r²SCAN predicts that Ba4Zr3PbO12 in Im-3m (+1.6% uniaxial strain along [111]) has a minimum optical phonon frequency ω_min at the Γ point (imaginary modes negative) of 54.06 cm-1.
GGA-PBEsol predicts that In₃AlP₃Sb in R3m, rhombohedral has a minimum optical phonon frequency ω_min at the Γ point (imaginary modes negative) of 31.59 cm-1.
r²SCAN gives rhombohedral diindium trioxide (+0.75% (11-20) biaxial strain) a minimum optical phonon frequency ω_min at the Γ point (imaginary modes negative) of 126.0 cm-1, a ⟨ε_∞⟩ of 4.497 and a n_∞ (orientational average) of 2.121. In the lab, unstrained In2O3 (Ia-3) shows an electronic permittivity of 4.5 and a refractive index of 1.9985 (minimum-deviation prism).
MACE-MPA-0 (machine-learned potential) gives V₅Ge in Cmmm, orthorhombic a minimum optical phonon frequency ω_min at the Γ point (imaginary modes negative) of 118.8 cm-1.